Crystal & Symmetry & Case & Theory & Remark & Result & observed \\
\hline
B11 TiAu & P4/nmm & - & GGA-PBEsol & - & lowest optical-branch frequency at the BZ center (negative for an imaginary mode) 105.2 cm-1; direction-averaged CLTE at 300 K 9.541 10⁻⁶/K; Gruneisen gamma at 300 K 1.926; isobaric heat capacity at 300 K 48.42 J/(mol K); entropy (298.15 K) 70.34 J/(mol K) & - \\
LaMgAu₃In₃ & Pmm2 & element: La & a learned potential, harmonic, on a structure that the potential relaxed and DFT didn't & - & upper-to-lower edge frequency ratio of the lowest phonon band gap (machine-learning potential, 1 if no gap) 1.19; zero-point energy from a machine-learned potential 21.1 meV per atom; vibrational entropy at 298 K by a learned potential 351.2 J/(mol K); lanthanum phonon band centre from a machine-learned interatomic potential 76 cm-1; √⟨u²⟩ per Cartesian direction for La at T = 298 K (machine-learned force field) 0.107 angstrom & - \\
dolomite-type SrSn(BO3)2 & R-3 & - & PBEsol, quasi-harmonic to first order, at constant pressure & - & constant-pressure heat capacity at 300 K calculated with PBEsol 163 J/(mol K) & - \\
CsRb₂I₃ & P-3m1 & - & PET-OMAD-S (machine-learned potential) & - & direction-averaged CLTE at 300 K 43.46 10⁻⁶/K; Gruneisen gamma at 300 K 1.705; isobaric heat capacity at 300 K 158.76 J/(mol K); entropy (298.15 K) 361.68 J/(mol K) & - \\
LiSc(CN₂)₂ & P2/m & - & PBEsol, harmonic & - & ratio of upper to lower edge frequency of the lowest phonon band gap (PBEsol, 1 if no gap) 1.13; harmonic ZPVE at the GGA-PBEsol level 103.8 meV per atom; PBEsol vibrational entropy S_vib at 298 K 132.8 J/(mol K); vibrational heat capacity at 298 K from PBEsol harmonic phonon calculations 133.6 J/(mol K) & - \\
Ni₃Ga & P6₃/mmc & double counting: fixed, kelvin: 600 & PBEsol+DMFT at 600 K with a fixed double counting, paramagnetic & - & calculated paramagnetic-phase band gap from dynamical mean-field theory 0.0 eV; mass enhancement m*/m from DFT+DMFT 1.7; linear specific-heat coefficient γ (DMFT, per f.u.) 24.5 mJ/(mol K²); maximum persistent local moment μ_loc (one Cartesian component, paramagnetic DMFT) 0.2 μB; largest equal-time local moment along one axis in DMFT 1.01 μB & Ni3Ga (Cu3Au type, Pm-3m): band gap 0 eV (a metal, no gap), Sommerfeld coefficient 24 mJ/(mol K²) \\
lithium hexafluorophosphate (LiPF₆) & R-3 & - & GGA-PBEsol & doubtful & direction-averaged CLTE at 300 K 50.23 10⁻⁶/K; linear thermal expansivity normal to the c-axis at 300 K 62.14 10⁻⁶/K; linear thermal expansion coefficient parallel to the c axis at 300 K 26.41 10⁻⁶/K; Gruneisen gamma at 300 K 1.022; isobaric heat capacity at 300 K 151.20 J/(mol K); entropy (298.15 K) 156.80 J/(mol K) & - \\
TmHg₃ & P6₃/mmc & - & PBEsol, quasi-harmonic to first order, at constant pressure, with the electrons' part, if any & - & constant-pressure heat capacity at 300 K calculated with PBEsol 105.2 J/(mol K) & - \\
B27-titanium monoboride (TiB) & - & - & GGA-PBEsol & - & lowest optical-branch frequency at the BZ center (negative for an imaginary mode) 254.7 cm-1; direction-averaged CLTE at 300 K 5.645 10⁻⁶/K; Gruneisen gamma at 300 K 1.292; isobaric heat capacity at 300 K 36.02 J/(mol K); entropy (298.15 K) 27.46 J/(mol K) & linear thermal expansion coefficient 8.6 10⁻⁶/K, standard entropy 30 J/(mol K) (298 K) \\
LuFeB4 & Cmmm & - & PBEsol, quasi-harmonic to first order, at constant pressure, with the electrons' part, if any & - & constant-pressure heat capacity at 300 K calculated with PBEsol 97.8 J/(mol K) & - \\
RbScF₄ & Cmc2₁ & - & r²SCAN+rVV10, harmonic, at constant volume & - & CV(298 K) from r2SCAN harmonic phonons 129.6 J/(mol K) & - \\
L10 titanium aluminide (TiAl) & - & - & PBEsol, quasi-harmonic to first order, at constant pressure & - & constant-pressure heat capacity at 300 K calculated with PBEsol 46.2 J/(mol K) & - \\
LiBaBi & P6₃/mmc & - & GGA-PBEsol & - & entropy (298.15 K) 130.59 J/(mol K) & - \\
K₂Sn₂O₃ & R32 & element: K & r²SCAN, harmonic, at constant volume & - & CV(298 K) from r2SCAN harmonic phonons 154.7 J/(mol K) & - \\
NbVSe₄ & P-6m2 & double counting: fixed, kelvin: 600 & PBEsol+DMFT at 600 K with a fixed double counting & - & percentage of magnetic-ion-derived states at the poorer edge of the DMFT gap Eg, reported as 0 if Eg is zero or set by a wide band 0.0 %; electronic heat capacity coefficient by DMFT 25.2 mJ/(mol K²) & - \\
monoclinic lanthanum niobate (LaNbO4) & - & - & PET-OMAD-S (machine-learned potential) & - & direction-averaged CLTE at 300 K 6.994 10⁻⁶/K; Gruneisen gamma at 300 K 1.020; isobaric heat capacity at 300 K 120.90 J/(mol K); entropy (298.15 K) 137.58 J/(mol K) & linear thermal expansion coefficient 16 10⁻⁶/K (polycrystal, 100% dense, 323 to 773 K, dilatometry) \\
B2 YAg & - & - & GGA-PBEsol & - & direction-averaged CLTE at 300 K 13.14 10⁻⁶/K; Gruneisen gamma at 300 K 1.642; isobaric heat capacity at 300 K 50.86 J/(mol K); entropy (298.15 K) 94.38 J/(mol K) & - \\
α-tin (Sn) & - & - & PET-OMAD-S (machine-learned potential) & - & direction-averaged CLTE at 300 K 4.916 10⁻⁶/K; Gruneisen gamma at 300 K 0.535; isobaric heat capacity at 300 K 24.22 J/(mol K); entropy (298.15 K) 45.04 J/(mol K) & linear thermal expansion coefficient 4.7 10⁻⁶/K (295 K, X-ray powder diffraction), heat capacity 25.7 J/(mol K) (α, 298 K), standard entropy 44.1 J/(mol K) (298.15 K, evaluated compilation); Sn (I41/amd): Grüneisen parameter 2.11 (293 K) \\
RbLiS & P4/nmm & - & PET-OMAD-S (machine-learned potential) & - & entropy (298.15 K) 98.49 J/(mol K) & - \\
YNi₂Si₂ & I4/mmm & - & PET-OMAD-S (machine-learned potential) & - & lowest optical-branch frequency at the BZ center (negative for an imaginary mode) 129.3 cm-1; direction-averaged CLTE at 300 K 10.23 10⁻⁶/K; Gruneisen gamma at 300 K 1.665; isobaric heat capacity at 300 K 112.85 J/(mol K); entropy (298.15 K) 134.25 J/(mol K) & - \\
alpha-calcium fluoride (CaF2) & - & - & GGA-PBEsol & - & direction-averaged CLTE at 300 K 18.25 10⁻⁶/K; Gruneisen gamma at 300 K 1.759; isobaric heat capacity at 300 K 67.53 J/(mol K); entropy (298.15 K) 68.82 J/(mol K) & linear thermal expansion coefficient 18.9 10⁻⁶/K (Kodak Irtran 3), Grüneisen parameter 1.83, heat capacity 68.7 J/(mol K), standard entropy 68.45 J/(mol K) (fluorite, 298 K) \\
alpha-zirconium (Zr) & - & - & GGA-PBEsol & - & lowest optical-branch frequency at the BZ center (negative for an imaginary mode) 68.20 cm-1; direction-averaged CLTE at 300 K 5.411 10⁻⁶/K; Gruneisen gamma at 300 K 0.869; isobaric heat capacity at 300 K 25.00 J/(mol K); entropy (298.15 K) 40.93 J/(mol K) & linear thermal expansion coefficient 5.7 10⁻⁶/K (hcp), Grüneisen parameter 0.9 (high-temperature harmonic limit, corrected to fixed volume, thermal expansion and bulk modulus), heat capacity 25.2 J/(mol K) (hexagonal, 298 K), standard entropy 38.99 J/(mol K) (298.15 K) \\
Ta₃Nb₃BeSn₂ & P-62m & element: Sn & PBEsol, harmonic & - & ratio of upper to lower edge frequency of the lowest phonon band gap (PBEsol, 1 if no gap) 2.4; harmonic ZPVE at the GGA-PBEsol level 37.0 meV per atom; PBEsol vibrational entropy S_vib at 298 K 286.2 J/(mol K); Sn-projected mean phonon frequency from PBEsol 150 cm-1; average force constant of the Sn atoms from DFT-PBEsol 174 N/m; DFT-PBEsol per-axis ⟨u²⟩^(1/2) of Sn at T = 0 K 0.033 angstrom & - \\
SiSe2 & P41212 & - & GGA-PBEsol & - & lowest optical-branch frequency at the BZ center (negative for an imaginary mode) 38.23 cm-1; direction-averaged CLTE at 300 K 16.98 10⁻⁶/K; Gruneisen gamma at 300 K 0.746; isobaric heat capacity at 300 K 67.86 J/(mol K); entropy (298.15 K) 102.81 J/(mol K) & SiSe2 (phase not stated): standard entropy 94.2 J/(mol K) (298 K) \\